Simulation summary

At the PBEsol+DMFT level, RuCuAl4 in C2/m (-3% uniaxial strain along [100]) shows an electronic heat capacity coefficient of 2.964 mJ/(mol K²).
At the PBEsol+DMFT level, Ta3MoN2 in No. 156 shows an electronic heat capacity coefficient of 7.620 mJ/(mol K²).
At the PBEsol+DMFT level, TaNbAsP in Imm2 shows an electronic heat capacity coefficient of 0.940 mJ/(mol K²).
At the PBEsol+DMFT level, vanadium diboride (VB2) in No. 166 (lattice parameters set to WB2 values) shows an electronic heat capacity coefficient of 1.713 mJ/(mol K²). Experimentally, VB2 (P6/mmm) has a Sommerfeld coefficient of 3.99 mJ/(mol K²) (from the heat capacity, on a strongly textured, nearly single-crystalline sample).
According to PBEsol+DMFT, V5MoSi2 in P-4m2 has an electronic heat capacity coefficient of 36.784 mJ/(mol K²).
According to PBEsol+DMFT, B2 cobalt aluminide (CoAl) has an electronic heat capacity coefficient of 2.090 mJ/(mol K²).
At the PBEsol+DMFT level, V2TiSi2C5 in No. 156 (ε_biax = +1% in the (0001) plane) shows an electronic heat capacity coefficient of 12.65 mJ/(mol K²).
At the PBEsol+DMFT level, Hf2CoSn in No. 11 shows an electronic heat capacity coefficient of 9.284 mJ/(mol K²).